r2SCAN+rVV10 run on Ca1 La2 Mg1 O1 [P4/mmm] finished: atomic volume = 25.8 Å^3/atom
r2SCAN+rVV10 run on antiperovskite Mg₃SbN finished: atomic volume = 16.3 Å^3/atom
r2SCAN run on Ga1 Ru2 W1 [Fm-3m] finished: atomic volume = 14.2 Å^3/atom
BEEF-vdW run on As1 Ca1 O8 P1 Zr1 [Cm] finished: atomic volume = 14.3 Å^3/atom
PET-OMat-S (machine-learned potential) run on Cd1 K1 P1 [P-6m2] finished: atomic volume = 29.2 Å^3/atom
r2SCAN run on P2 Pt1 Th2 [P6₃/mmc] finished: atomic volume = 22.2 Å^3/atom
r2SCAN run on Ba3 Na1 Si23 [Pm-3n] finished: atomic volume = 20.1 Å^3/atom [experiment: volume = 20.09 Å³/atom (diffraction)]
HSE06 run on Fe1 Hf1 Mn1 P2 [F222] finished: atomic volume = 12.5 Å^3/atom